Calculated properties

Compound, Symmetry, Case, Theory, Remark, Result, experiment
LaY3Co8P8, "P4/mmm, tetragonal", -, r2SCAN, -, formation enthalpy -1.03 eV/atom, -
LaPd4In2, I4/mmm, "(101) surface, 8.7 Å film", HSE06, -, work function Φ 4.33 eV, -
NbVF6, I4/mmm, +2% biaxial strain in the (110) plane, HSE06, -, highest spin moment of any atom 2.644 μB, -
clinopyroxene magnesium metagermanate, "C2/c, monoclinic", "Mo dopant on a Mg site (site 2 of 2), 12.5% Mo-doped", MS-PBEl, "doubtful: the moment doesn't fit the electron count, so bands are partly filled on this k-mesh", total spin magnetic moment of the cell 2.963 μB; highest spin moment of any atom 2.503 μB, -
TiFeCo2Ir2Al2, "P-4m2, tetragonal", -, r2SCAN, -, density of states at the Fermi level with spin-orbit coupling 0.20 per eV per atom; E_coh (SOC) 5.53 eV/atom, -
Sr2CaP4, "Fdd2, orthorhombic", -, HSE06 with spin–orbit coupling, -, intrinsic Seebeck coefficient at 900 K -443 μV/K, -
Mg2In12Sn5, "C2/m, monoclinic", -, r2SCAN, -, volume 27.0 Å^3/atom, -
CaAu6Zn6, "P6/mmm, hexagonal", "neutral Zn vacancy, 39-site supercell, all Δμ = 0 relative to the elemental phases", SG4, doubtful: it includes the strain energy of another functional's geometry, formation energy 1.06 eV, -
PtPd5Ni6, "Pmm2, orthorhombic", -, EAM (force field), -, volume 13.0 Å^3/atom, -
TaRuAs, F-43m, -, r2SCAN, -, volume 17.4 Å^3/atom, -
Ca2(O2)Cl2, "C2/m, monoclinic", -, HSE06, -, computed band gap Eg 5.05 eV, -
Ti7O11, "C2/m, monoclinic", -, r2SCAN, the magnetic order is undecided, magnetic moment per atom 0.00 μB/atom, -
Nd3MnAlS7, P63, -, r2SCAN, -, electron effective mass in the ab plane 6.5 m_e; electron effective mass along the c axis 1.6 m_e, -
Sr2Ni2ZrS5, "C2/m, monoclinic", -, r2SCAN, -, elastic constant C46 7.9 GPa, -
ScCd3AlO6, "R3m, rhombohedral", under an applied pressure of 8 GPa, HSE06, -, computed band gap Eg 2.15 eV, -
Ca2Al2SiO7 (C2AS), "P-421m, tetragonal", -, r2SCAN, -, shear elastic modulus 58.5 GPa; Young's modulus 150 GPa; Poisson ratio (ν) 0.28; theoretical density 3.07 g/cc; inverse volume compressibility 111 GPa; Ranganathan–Ostoja-Starzewski anisotropy index 0.42, "density = 3.0387 g/cm³ (melilite, 298 K, X-ray density); Ca2Al2SiO7 (alloy, P-421m): bulk modulus = 106.1 GPa (synchrotron X-ray diffraction)"